Task: estimate the DFT-r2SCAN result for RhInGa (No. 62).
Answer: Rh 4d projected DOS at the Fermi level (states/eV per Rh atom) 0.33, In 5s projected DOS at the Fermi level (states/eV per In atom) 0.058, In 5p projected DOS at the Fermi level (states/eV per In atom) 0.22, Ga 4s projected DOS at the Fermi level (states/eV per Ga atom) 0.033 and Ga 4p projected DOS at the Fermi level (states/eV per Ga atom) 0.21

Task: estimate the DFT-r2SCAN result for Co5Pd(110) surface (No. 123) (7.2 Å film).
Answer: density of electronic states g(E) within roughly 0.2 eV on either side of the Fermi level 0.833 states/eV per atom, spin polarization P close to the Fermi level -59.10 % and largest local spin magnetic moment μ_spin 2.092 μB

Q: What does DFT-r2SCAN give for AgCu2PS4 (No. 31)?
A: The CBM effective mass is 0.29 m_0.

Q: What does DFT-r2SCAN give for Sr5Sn2 (No. 15)?
A: The electric field gradient Vzz at Sn is 4.67 ×10²¹ V/m² and the electric field gradient asymmetry η at the tin nucleus is 0.26.

Task: estimate the DFT-PBEsol result for Hf2CoAl3 (No. 65).
Answer: volume per atom 16.2 A^3/atom

Q: What does DFT-r2SCAN give for ScHfAu6 (No. 12)?
A: The unscreened intraband plasma energy is 4.98 eV, the minimum unscreened plasma energy over polarizations is 4.20 eV, the first (lowest) plasmon energy is 11.59 eV, the −Re(ε)/Im(ε) at a wavelength of 633 nm is 0.27, the solar absorptivity of the opaque material is 40 % and the VLT (10 nm film) is 38 %.

Task: estimate the DFT-r2SCAN result for DyReB4 (Pbam) (remark: metallic, and in good metals electrons carry most of the heat).
Answer: Pugh's ratio B/G 1.18, longitudinal acoustic velocity 7.01 km/s, transverse speed of sound 4.43 km/s, average sound velocity 4.87 km/s, Debye temperature (ΘD) 666 K and κ_min 1.9 W m⁻¹ K⁻¹

Q: What does DFT-r2SCAN give for Y2CTe (No. 166)?
A: The position of the reflectivity dip is 440 nm and the dip reflectance is 23 %.

Q: What does r2SCAN with HSE06 band edges give for a Va_O center in Lu3Ga5O12 garnet (remark: further charges may be stable)?
A: The PL band width W(300 K) for hole capture by the +1 state is 0.68 eV.

Q: What does DFT-HSE06 give for RbMg4Mn6O15 (No. 229)?
A: The calculated electronic band gap is 0.00 eV.

Q: What does DFT-r2SCAN give for α-PbO2-type germanium dioxide (No. 60) (+4.5% shear strain between [010] and [100])?
A: The lowest q = 0 optical phonon frequency ν_opt (minus sign if imaginary) is 194.3 cm⁻¹, the mean electronic dielectric constant ε∞ is 4.113 and the directionally averaged long-wavelength refractive index is 2.028.
In the lab, unstrained GeO2 (P42/mnm) shows an electronic permittivity of 4.4 (along c). In the lab, unstrained GeO2 (hexagonal, P3121) shows a refractive index of 1.71.

Task: estimate the DFT-r2SCAN result for Hf2NbGe2 (P4/mbm).
Answer: Hf 5d electron count per atom (filled states) 3.1, Hf 5d-band center vs. EF (occupied states) -2.30 eV, Nb 4d electron count per atom (filled states) 4.3, Nb 4d-band center vs. EF (occupied states) -1.66 eV, Ge 4s electron count per atom (filled states) 1.2 and Ge 4s-band center vs. EF (occupied states) -9.48 eV

Q: What does DFT-r2SCAN give for La2AgS4 (No. 14)?
A: The second-order elastic constant C44 is 22.3 GPa, the second-order elastic constant C55 is 29.4 GPa, the second-order elastic constant C66 is 29.2 GPa, the second-order elastic constant C15 is -6.2 GPa, the second-order elastic constant C25 is 5.3 GPa and the second-order elastic constant C35 is 2.9 GPa.

Q: What does r2SCAN+rVV10 give for an Au (111)/Ti2AlC (0001) stack?
A: The work of separation is 4.30 J m-2, the shortest interatomic distance across the interface is 2.65 Å and the work function of Au minus that of Ti2AlC is 0.416 eV.

Task: estimate the PBEsol+SOC result for Mg2VO4 (No. 12).
Answer: net spin moment 0.14 μB per atom

Task: estimate the DFT-r2SCAN result for Sc3Ag2Al4 (No. 12).
Answer: Sc 3d projected DOS at the Fermi level (states/eV per Sc atom) 1.13, Ag 4d projected DOS at the Fermi level (states/eV per Ag atom) 0.091 and Al 3p projected DOS at the Fermi level (states/eV per Al atom) 0.30

Q: What does r2SCAN with HSE06 band edges give for interstitial Ba in BaCaO2 (Pnma)?
A: The number of unpaired electrons per defect of charge +2 is 0.00, the number of unpaired electrons per defect of charge +1 is 1 and the number of unpaired electrons per defect of charge 0 is 2.

Q: What does r2SCAN + SOC give for hole transport in ZnSnP2 (zinc tin phosphide) (No. 115) (remark: The undoped crystal's own electrons and holes change the coefficient by 10 μV/K or more up to 10¹⁸ per cm³ at 900 K, and the second set's often at heavier doping and lower temperature too. Those values hang on the gap, and on giving electrons and holes the same relaxation time. r2SCAN usually makes a gap too narrow. HSE06 gives these bands a gap of 1.27 eV)?
A: The S at carrier concentration 1e+18 cm⁻³ and T = 300 K is 490 μV K⁻¹, the S at carrier concentration 1e+19 cm⁻³ and T = 300 K is 299 μV K⁻¹, the S at carrier concentration 1e+20 cm⁻³ and T = 300 K is 142 μV K⁻¹ and the S at carrier concentration 1e+21 cm⁻³ and T = 300 K is 43 μV K⁻¹.

Task: estimate the r2SCAN+rVV10 result for C30H28B2N2O4 (No. 2).
Answer: second-order elastic constant C24 0.5 GPa, second-order elastic constant C25 -2.5 GPa, second-order elastic constant C26 -0.8 GPa, second-order elastic constant C34 2.3 GPa, second-order elastic constant C35 0.1 GPa and second-order elastic constant C36 -0.1 GPa

Task: estimate the DFT-HSE06 result for SnGeSiO6 (No. 149).
Answer: calculated direct band gap 4.28 eV

Q: What does r2SCAN + SOC give for VP2O4Cl7 (No. 2)?
A: The spin splitting ΔEVB is 0.00 meV, the coefficient α of the SOC-induced valence-band spin splitting is 0.00 eV Å, the conduction-band spin splitting Δc is 0.00 meV and the spin-splitting parameter α of the conduction band is 0.00 eV Å.

Task: estimate the r2SCAN+rVV10 result for NbIr2Te6 (No. 12).
Answer: volume per atom 25.4 A^3/atom

Task: estimate the r2SCAN+rVV10 result for a-Al31.4Ti5Ta1.9O61.8 (remark: a learned potential made the glass).
Answer: harmonic lattice specific heat CV at 100 K 0.198 J g⁻¹ K⁻¹, harmonic lattice specific heat CV at 150 K 0.350 J g⁻¹ K⁻¹, harmonic lattice specific heat CV at 200 K 0.483 J g⁻¹ K⁻¹, harmonic lattice specific heat CV at 250 K 0.593 J g⁻¹ K⁻¹, harmonic lattice specific heat CV at 300 K 0.678 J g⁻¹ K⁻¹ and harmonic lattice specific heat CV at 400 K 0.795 J g⁻¹ K⁻¹

Task: estimate the DFT-r2SCAN result for Ca2Pd2Pt2As3 (No. 119).
Answer: ρλ along the worst axis 48.5 ×10⁻¹⁶ Ω m²